Computed values

Crystal  Space group  System  observed  Theory  Remark  Result
orthorhombic Hf2Fe2Zn  Immm  -  -  r2SCAN  -  bulk modulus K 130 GPa
yavapaiite-type BaGeP2O8  -  -  -  HSE06  -  E_f -2.53 eV atom⁻¹
La4Zr3O12  P1  Nb on Zr's site, site 1a at 0.72 0.41 0.88  -  r²SCAN with HSE06 band edges  -  no. of unpaired electrons for defect charge +1 0.00; no. of unpaired electrons for defect charge 0 1
LiHgOCl  Pmma  -  -  HSE06  -  computed electronic band gap 3.15 eV
tetragonal LaAg2GaSn  P4/nmm  -  -  r2SCAN  -  absorptive part of the interband relative permittivity at 3 eV 11; absorptive part of the interband relative permittivity at 5 eV 6.9
tetragonal CoPtNi2Si4  I4mm  +2.4% biaxial strain in the (001) plane  -  PBEsol  -  DOS near EF (about ±0.2 eV) 0.377 states/eV per atom; E_strained − E_unstrained 10.82 meV per atom; half-trace of the in-plane stress tensor (compression negative) 5.393 GPa
LiAlB14  Imma  -  -  HSE06 + spin-orbit coupling  -  S_undoped(900 K) with DOS scattering -855 μV K⁻¹
tetragonal Ti3Mo2Au  P4/mmm  -  -  r2SCAN  -  Ti 3d electron count per atom (filled states) 2.8; EF-referenced center of mass of the occupied Ti 3d partial DOS -1.56 eV; Mo 4d electron count per atom (filled states) 5.5; EF-referenced center of mass of the occupied Mo 4d partial DOS -1.72 eV; Au 5d electron count per atom (filled states) 9.6; EF-referenced center of mass of the occupied Au 5d partial DOS -5.45 eV
cubic YRu4Sb12  Im-3  99Ru nuclear gamma resonance (NGR) spectrum  -  r2SCAN  -  δ(Ru) relative to metallic Ru -0.49 mm/s; Ru Mössbauer quadrupole coupling constant e²qQ 0.48 mm/s; zz component of the Ru electric-field-gradient tensor in its principal axis system 6.25 ×10²¹ V/m²; asymmetry parameter of the electric field gradient at Ru 0.00
rhombohedral BiNiO3  R3  -  BiNiO3 (triclinic distorted perovskite, P-1): band gap = 1.1 eV (powder, soft X-ray emission and absorption)  HSE06  -  computed direct gap Eg^dir 1.93 eV; computed band gap in the presence of spin-orbit coupling 1.60 eV
Cd2RuZn3  R-3m  -  -  r²SCAN+D3(BJ)  -  DOS near EF (about ±0.4 eV) 0.359 states/eV per atom
Cr(110) deposited on Ca-terminated CaTiO3(010) (orthorhombic perovskite structure)  -  -  -  r²SCAN+rVV10 with HSE06 band edges  -  barrier height ΦBn 0.09 eV
monoclinic Sc5NbN6  C2/m  -  -  r2SCAN  -  computed electronic band gap 0.00 eV
cubic Y2O3  -  yttrium–oxygen divacancy (V(Y)–V(O))  -  HSE06  the host may rearrange around v_O–v_Y(+2)  metastable (2+/+) charge transition level above the VBM 1.60 eV; metastable (2+/+) charge transition level below the CBM 4.06 eV
rock-salt AgCl  Fm-3m  +1.6% uniaxial strain along [111]  unstrained AgCl (rock-salt, Fm-3m): band gap = 3.2 eV (300 K, indirect)  mTASK  -  computed electronic band gap 2.63 eV
rhombohedral TlDyS2  R-3m  -  -  r²SCAN+rVV10 and r²SCAN  -  αe 2.61; electron-polaron binding energy Eb 77 meV; polaron mass for electrons 2.1 m0; dimensionless Fröhlich hole–phonon coupling constant 1.41; hole-polaron binding energy Eb 41 meV; h⁺ polaron eff. mass 0.45 m0
NaNO2  Amm2  -  NaNO2 (Imm2): volume = 13.92 Å³/atom (diffraction)  PBEsol+D3  -  cell volume per atom 12.8 Å³ per atom
trigonal Mn5Ge  P-3m1  -  -  PBEsol  -  lowest zone-center optical phonon frequency (negative if imaginary) 112.4 cm⁻¹
1T-ZrSe2  -  -  -  r²SCAN + spin-orbit coupling  The undoped crystal's own electrons and holes change the coefficient by 10 μV/K or more up to 10¹⁹ per cm³ at 600 K and up to 10¹⁹ at 900 K, and the second set's often at heavier doping and lower temperature too. Those values hang on the gap, and on giving electrons and holes the same relaxation time. r2SCAN usually makes a gap too narrow. HSE06 gives these bands a gap of 0.80 eV  S_undoped(300 K) with DOS scattering 470 μV K⁻¹; S_undoped(600 K) with DOS scattering 245 μV K⁻¹; S_undoped(900 K) with DOS scattering 177 μV K⁻¹
monoclinic CuMg5O6  C2/m  -  -  r²SCAN and HSE06  -  εs 11.1
hexagonal Zr7Pd3  P6_3mc  -  -  r2SCAN  -  Zr 4d projected DOS at the Fermi level (states/eV per Zr atom) 1.06; Pd 4d projected DOS at the Fermi level (states/eV per Pd atom) 0.15
Heusler Co2MnSb  Fm-3m  -  -  PBEsol  without LO-TO splitting  highest Γ-point phonon frequency 240 cm⁻¹
tetragonal MnGaAl2  P4_2/mnm  -  -  r2SCAN  -  modulus of rigidity 70 GPa; modulus of elasticity 168 GPa
cubic Sr2Ge  Fm-3m  -  -  r2SCAN  -  αe 0.860; electron-polaron binding energy Eb 17 meV; polaron mass for electrons 0.70 m0; dimensionless Fröhlich hole–phonon coupling constant 1.13; hole-polaron binding energy Eb 23 meV; h⁺ polaron eff. mass 1.5 m0